Simulation summary

DFT-r2SCAN predicts that PrB2C2 (I4/mcm, tetragonal) has a volumetric mass density of 5.47 g/cm³, a decomposition energy (negative if stable) of 8 meV/atom and a total DOS at the Fermi energy of 0.16 per eV per atom. PBE+D3 predicts that CdMg2Zn2Te5 (cadmium magnesium zinc telluride) (Pm, monoclinic) has a hole eff. mass (directional harmonic avg.) of 0.302 m_e. DFT-PBEsol gives breithauptite (NiSb) (P63/mmc, hexagonal) an intrinsic resistivity at 300 K of 8.9 uOhm cm. r2SCAN, static, by perturbation theory gives SrCa(TeO3)2 (P1, triclinic) a static Kurtz–Perry coefficient d_KP of 2.49 pm/V and a zero-frequency NLO coefficient d for co-polarized fields, maximized over direction of 4.16 pm/V. DFT-PBE predicts that HfIr3 (Pm-3m) has a mean atomic volume of 15.6 Å³ per atom. When HfIr3 (Pm-3m) is measured, the volume is 15.13 Å³/atom (diffraction). the Wannier-Mott model (on r2SCAN's masses and permittivity) predicts that Ge3Se2Br2 (Cm) has a Wannier-Mott exciton radius of 33.6 angstrom and a Wannier-Mott exciton binding energy of 0.020 eV. HSE06+D3 predicts that ZnIn2Te2O10 (P-421m, tetragonal) has a heat of formation of -1.33 eV atom⁻¹. DFT-PBEsol predicts that CaCd2P2 (calcium cadmium phosphide) (P-3m1, trigonal) has a calculated band gap of 0.88 eV. Experimentally, it has a band gap of 1.58 eV (powder, photoluminescence). DFT-r2SCAN predicts that NaScTe2 (sodium scandium telluride) (P-3m1, trigonal) has a net magnetic moment μ of 0.00 μB/atom. DFT-r2SCAN predicts that NaCuFe2S4 (sodium copper iron sulfide) (P21/m, monoclinic) has a volumetric mass density of 3.26 g/cm³, a decomposition energy (negative if stable) of 20 meV/atom and a cohesive energy E_c of 3.97 eV atom⁻¹. DD-r2SCANH predicts that alpha-Na3PS4 has a bandgap difference (lowest direct − fundamental, DD-r2SCANH) of 0.00 eV. phonons alone in PBEsol, at 300 K predicts that Zr3CS2 (R-3m, rhombohedral) has an electronic mean free path ℓ at room temperature of 19.1 nm.